{"compound": "amorphous Co80B20", "method": "DFT (r2SCAN)", "remark": "a learned potential made the glass", "mass density [g/cm3]": 8.385, "mean number of nearest neighbours": 12.07, "average bond distance [angstrom]": 2.394, "formation energy E_f [eV per atom]": 0.041}
{"compound": "Li2BiSbO4", "space_group": "P2/m", "method": "r2SCAN+D3(BJ)", "formation energy [eV per atom]": -1.3}
{"compound": "hexagonal Hf4InC2As", "space_group": "#187", "method": "rMS-RPBEl", "DOS within ~0.2 eV of E_F [states/eV per atom]": 0.391}
{"compound": "tetragonal Mg-Zr compound Mg4Zr5", "space_group": "#139", "method": "DFT (r2SCAN)", "V_zz(Mg) [×10²¹ V/m²]": 0.22, "quadrupole asymmetry parameter for magnesium": 0.32, "magnitude of the Mg quadrupole coupling constant [MHz]": 1.06, "highest ν_NQR(Mg) [MHz]": 0.311}
{"compound": "Mg14GaBi", "space_group": "P-6m2", "method": "DFT (r2SCAN)", "hyperbolic bandwidth [eV]": 0.00, "interband ε_2 averaged over 800–2500 nm": 79}
{"compound": "cubic potassium sodium arsenide (KNa2As)", "space_group": "#225", "method": "SevenNet-l3i5+D3(BJ) (machine-learned potential)", "G_Hill [GPa]": 12.97, "Young's modulus (Voigt–Reuss–Hill average) [GPa]": 33.32, "c11 [GPa]": 38.55, "c12 [GPa]": 19.44, "c44 [GPa]": 15.91, "Poisson's ratio (Voigt–Reuss–Hill average)": 0.285}
{"compound": "cubic LaTiO3", "space_group": "#221", "system": "at 4 GPa", "method": "DFT (LDA)", "DOS within ~0.2 eV of E_F [states/eV per atom]": 0.404}
{"compound": "stannite-type Cu2ZnSnS4", "system": "temperature: 300 K", "method": "DFT (r2SCAN)", "lattice thermal conductivity κ_L [W/mK]": 9.8, "isotopically pure lattice thermal conductivity [W/mK]": 9.9, "phonon thermal conductivity for a grain size of 100 nm [W/mK]": 4.1, "lattice thermal diffusivity (D_lat) [mm²/s]": 5.1, "heat capacity at constant volume (C_v) [MJ/(m³ K)]": 1.91, "heat-capacity-weighted anharmonic phonon linewidth as a percentage of frequency": 2.0, "expt.": "thermal conductivity 3 W/(m K) (300 K, measured total conductivity of a poor electrical conductor)"}
{"compound": "LuPdSi", "space_group": "P63/mmc", "method": "PET-MAD-S 1.6 (machine-learned potential)", "formation energy [eV per atom]": -1.0}
{"compound": "cubic SrMgYTaO6", "space_group": "#216", "method": "optB86b-vdW", "calculated minimum vertical band gap [eV]": 3.188}
{"compound": "La3BiO4Cl4", "space_group": "Amm2", "method": "DFT (r2SCAN)", "energy above hull (E_hull) [meV/atom]": 6, "atomisation energy per atom [eV per atom]": 5.55, "ρ [g/cm3]": 5.90, "DFT+SOC formation energy [eV per atom]": -2.955}
{"compound": "tetragonal In-Sn-Bi compound InSnBi", "space_group": "#107", "method": "DFT (r2SCAN)", "remark": "without LO-TO splitting", "maximum zone-center phonon frequency (no LO-TO splitting) [1/cm]": 86}
{"compound": "Cs2TcCl4I2", "space_group": "I4/mmm", "system": "neutral Cs vacancy, 36-atom cell, from the pure elements", "method": "rev-vdW-DF2", "E_form [eV]": 4.2}
{"compound": "tetragonal V-Fe-Pt compound VFePt14", "space_group": "#123", "method": "DFT (r2SCAN)", "absolute local spin moment on V including SOC [μ_B]": 1.05, "absolute local spin moment on Fe including SOC [μ_B]": 3.54, "spin contribution to the total magnetic moment with SOC [μB per formula unit]": 6.27}
{"compound": "cubic K-Na-Zn-Tl compound K6Na14ZnTl18", "space_group": "#200", "method": "DFT (r2SCAN)", "V_zz(K) [×10²¹ V/m²]": -1.98, "quadrupole asymmetry parameter for potassium": 0.21, "magnitude of the K quadrupole coupling constant [MHz]": 2.89, "highest ν_NQR(K) [MHz]": 1.46, "V_zz(Zn) [×10²¹ V/m²]": 0.00}
{"compound": "tetragonal Hg4SSe2Te", "space_group": "#115", "method": "PET-MAD-S 1.6 (machine-learned potential)", "compression modulus [GPa]": 45}